Hg2As2O7 in C2/c by r²SCAN → calculated bandgap 0.8 eV
BaTi2SnO6 in R3m by evGW0 → calculated bandgap 3.6 eV
γ-FeSi2 by r²SCAN → calculated bandgap 0.0 eV [experiment: FeSi2 (orthorhombic β, Cmce): band gap 0.85 eV (298 K, direct)]
Cs2Zn3TeS3 in P2_1/c by HSEsol → calculated bandgap 3.5 eV
zinc blende CdSe in F-43m by HSE → calculated bandgap 1.6 eV [experiment: band gap 1.7 eV (zincblende, 300 K)]
CdSO4 in I-4 by HSE06@PBE → calculated bandgap 5.5 eV
ordered CoTe0.5Se1.5 in P2_1 by r²SCAN → calculated bandgap 0.0 eV
α-SbBr3 by r2SCAN+D3 → calculated bandgap 3.2 eV
PbHgSSe in R3m, at 1 GPa by mBJ → calculated bandgap 0.4 eV
NbReO6 in P2_1/m by HSE → calculated bandgap 1.7 eV
TaMo in P4/nmm, 2/2 superlattice by WC → calculated bandgap 0.0 eV
NaInSe2 in R-3m, in the unit cell of NaInS2 by GGA-PBEsol → calculated bandgap 0.9 eV
Al2PN in R3m by DFT-LDA → calculated bandgap 0.0 eV
CsRbS in P4/nmm by DD-RSH-CAM with spin-orbit coupling → calculated bandgap 4.3 eV
NaInO2 in P6_3/mmc by SCAN → calculated bandgap 1.3 eV [experiment: NaInO2 (R-3m): band gap 3.9 eV (powder)]
Na2HCl in P4/mbm by HSE06@PBE → calculated bandgap 3.7 eV
MgTiSb2O6 in R3m by r²SCAN → calculated bandgap 3.1 eV
CsFe2As2 in I4/mmm by r²SCAN → calculated bandgap 0.0 eV [experiment: band gap 0 eV (a metal, no gap)]
zinc blende GaAs by GW (G₀W₀@PBEsol) → calculated bandgap 1.3 eV [experiment: band gap 1.43 eV (bulk)]
NbSe2Cl2 in C2/m by HSE → calculated bandgap 1.5 eV
LaZnPO in P3m1 by r²SCAN → calculated bandgap 1.5 eV [experiment: LaZnPO (P4/nmm): band gap 1.5 eV (approximate)]
Ba2Pa2O7 in I4/mmm by HSE → calculated bandgap 5.1 eV
griceite (LiF), +3% uniaxial deformation along [001], cell otherwise fixed by HSE06@PBE → calculated bandgap 11.1 eV [experiment: unstrained LiF (Fm-3m): band gap 13.6 eV (direct, at zone centre)]
clausthalite (PbSe) by GW (G₀W₀@PBE) → calculated bandgap 0.4 eV [experiment: band gap 0.27 eV (powder, diffuse reflectance)]
TiO2-II in Pbcn by HSE → calculated bandgap 4.2 eV [experiment: TiO2 (Pbcn): band gap 3.18 eV (powder, nanostructure, valence-loss EELS and UV-VIS diffuse reflectance)]
Th2AsN2 in P-3m1 by r2SCAN+rVV10 → calculated bandgap 0.0 eV
hexagonal La2O2S in P-3m1, at 16 GPa by HSE06@PBE → calculated bandgap 4.4 eV
W3S3TeSe2 in Cm, sheet, 2-layer by HSE06@PBE → calculated bandgap 1.0 eV
TlCo2SbO6 in C2/m by HSE → calculated bandgap 3.7 eV
CaCuAs2 in P4/nmm by r²SCAN → calculated bandgap 0.0 eV
Na2ZrF6 in P-31m by HSE → calculated bandgap 9.3 eV
RbAuO in I4/mmm by GGA-PBE → calculated bandgap 1.4 eV